Calculated properties

At the BLYP level, alpha-Na2B4O7 [P-1, #2] shows a theoretical minimum direct energy gap of 4.63 eV. According to r2SCAN+rVV10, CsK2AgBr4 [Cmcm] has an electron effective mass of 0.45 m_0. At the GW (G₀W₀@HSE06) level, rhombohedral TeSeO6 [R-3, #148] (+1.2% uniaxial strain parallel to [0001]) shows a theoretical band gap Eg of 3.15 eV. According to r2SCAN+rVV10 shifted to the HSE06 gap, monoclinic (NH3)2·H2O [P2_1/c, #14] has a direct-transition absorption onset at α = 1 × 10⁴ cm⁻¹ of 6.33 eV, a theoretical offset of the absorption onset above the band gap of 0.03 eV, a direct-transition absorption onset at α = 10 × 10⁴ cm⁻¹ of 7.44 eV, an absorption coefficient at 589 nm from direct transitions of 0.00 per μm and an ideal PCE at 0.5 μm absorber thickness (direct transitions only) of 0.0 %. According to HSE12s, tetragonal ZrIr2Ni [P4/mmm, #123] has a theoretical band gap Eg of 0.00 eV. At the r2SCAN+rVV10 level, KCl2 [C2/m] shows a volume of 31.0 Å^3/atom. According to r2SCAN+rVV10, orthorhombic Ra(OH)2·H2O [Pmc2_1, #26] has an O–H nearest-neighbor distance of 0.97 angstrom and a Ra–O nearest-neighbor distance of 2.86 angstrom. According to DFT (r2SCAN), trigonal Cs2KI3 [P-3m1, #164] has a lowest q = 0 optical phonon frequency ν_opt (minus sign if imaginary) of 34.84 cm⁻¹. At the DFT (r2SCAN) level, tetragonal Sr2Au3InAl4 [P-4m2, #115] (remark: metallic, and in good metals electrons carry most of the heat) shows a Pugh's ductility index (B/G) of 2.29, a longitudinal speed of sound of 4.01 km s⁻¹, a shear sound velocity of 2.10 km s⁻¹, an average acoustic velocity of 2.35 km s⁻¹, a Debye temperature of 250 K and a minimal lattice thermal conductivity (k_min) of 0.58 W m⁻¹ K⁻¹. At the r2SCAN+rVV10 level, the tetragonal K2ZnSnTe4 (211) surface [I-42m, #121] shows an E_surf of 0.40 J m-2. At the DFT-PBEsol level, rhombohedral CsF3 [R-3m, #166] (remark: without LO-TO splitting) shows a highest-frequency Γ mode without LO–TO splitting of 464 cm⁻¹. According to r2SCAN+U, monoclinic CsK2Mn(PO4)2 [C2/m, #12] has a Curie–Weiss temperature of -30 K. According to DFT (r2SCAN), Sc4Ni3Al16 [P4/mmm] has a shear modulus G of 68.6 GPa, an E of 169 GPa, a Poisson's ratio of 0.23, a density ρ of 3.50 g/cm³, a bulk modulus of 105 GPa and a universal anisotropy index (5G_V/GR + KV/KR − 6) of 0.28. At the r2SCAN+U level, La12Ni6O25 [C222] (remark: metallic, and in good metals electrons carry most of the heat) shows a Pugh's ductility index (B/G) of 2.20, a longitudinal speed of sound of 5.80 km s⁻¹, a shear sound velocity of 3.09 km s⁻¹, an average acoustic velocity of 3.45 km s⁻¹, a Debye temperature of 433 K and a minimal lattice thermal conductivity (k_min) of 1.2 W m⁻¹ K⁻¹. At the HSE06, on the structure from r2SCAN+rVV10 level, monoclinic Li3Ti4PdPt3In3Sn [Cm, #8] shows an ion-clamped dielectric constant from the HSE06 hybrid functional of 19.10. At the r2SCAN+SOC level, monoclinic Cr(NH3)2F3 [C2/m, #12] shows a magnetocrystalline anisotropy energy per unit volume of 0.044 MJ/m³ and a magnetocrystalline anisotropy energy of 0.027 meV per magnetic atom. At the r2SCAN+U level, Y2CrRuO7 [Imma] shows an elastic stiffness constant C11 of 328 GPa, an elastic stiffness constant C12 of 120 GPa, an elastic stiffness constant C13 of 126 GPa, an elastic stiffness constant C22 of 341 GPa, an elastic stiffness constant C23 of 126 GPa and an elastic stiffness constant C33 of 336 GPa. At the CHGNet 0.3.0 (machine-learned potential) level, monoclinic UIr [P2_1/c, #14] (+3% uniaxial strain parallel to [010]) shows a volume of 20.5 Å^3/atom. As measured, unstrained UIr (P21) has a volume of 20.57 Å³/atom (diffraction). According to DFT (r2SCAN), orthorhombic HfNb3 [Immm, #71] has a ΔEf of 0.04 eV atom⁻¹. According to r2SCAN+rVV10 shifted to the HSE06 gap, orthorhombic Sr2InGaSe5 [Cmc2_1, #36] has a theoretical offset of the absorption onset above the band gap of 0.20 eV, a direct-transition absorption onset at α = 10 × 10⁴ cm⁻¹ of 2.92 eV, an absorption coefficient at 589 nm from direct transitions of 0.28 per μm and an ideal PCE at 0.5 μm absorber thickness (direct transitions only) of 17.3 %. According to OFR2, GaSb-I has a ΔEf of -0.18 eV atom⁻¹. Measurements on it find a formation enthalpy of -41.9 kJ/mol. At the DFT (r2SCAN) level, trigonal HfTi3In2C2 [P3m1, #156] shows an absorptive part of the interband relative permittivity at 3 eV of 12 and an absorptive part of the interband relative permittivity at 5 eV of 12. According to DFT (r2SCAN), neutral C at an interstitial site (C_i) in monoclinic CoPtNi3Al3 [Pm, #6] (supercell size: 24 atoms, reference: pure elements) has an energy of formation of 1.69 eV. At the DFT (r2SCAN) level, V6W5Al [Immm] shows a ρλ figure of merit along the worst transport axis of 12.9 ×10⁻¹⁶ Ω m².